Within HSE06, SnO (Pmn21) is found to have a calculated min. direct gap of 2.77 eV, a calculated fundamental gap including spin–orbit effects of 2.00 eV and a calculated minimum vertical band gap in the presence of SOC of 2.69 eV. In experiments on SnO (P4/nmm), the smallest direct gap is 2.27 eV and the band gap is 0.7 eV (indirect, optical absorption).
Within r2SCAN+rVV10, PdSbSe4 (C2/m) is found to have a bulk modulus of 40 GPa.
HoCo6Ge6 (P6/mmm) was studied in r²SCAN, where its volume-specific absorption cross-section σ_abs/V of a small sphere in H₂O (400–700 nm) equals 12 μm²/μm³ and its volume-specific absorption cross-section σ_abs/V of a small sphere in H₂O (700–1350 nm) equals 4.7 μm²/μm³.
Within rVV10, a sheet of α-ZrNCl (Pmmn) (1 layer) is found to have a direction-averaged hole mass m_h (harmonic mean) of 0.487 m0.
Within r²SCAN, BaYAu2Ge2 (P-3m1) is found to have a DOS(E_F) (with SOC) of 0.62 per eV per atom.
MgV2O4 (I41/amd) (at 5 GPa) was studied in r²SCAN, where its volume equals 10.3 Å³/atom. Experimentally, MgV2O4 (Fd-3m) at ambient pressure has a volume of 10.66 Å³/atom (diffraction).
Ta5Mo (P-1) was studied in r²SCAN, where its volume equals 17.6 Å³/atom.
Within r²SCAN, the (111) GdPtSb surface (F-43m) (outermost layer Sb, subsurface Pt) is found to have a work function Φ of 4.96 eV.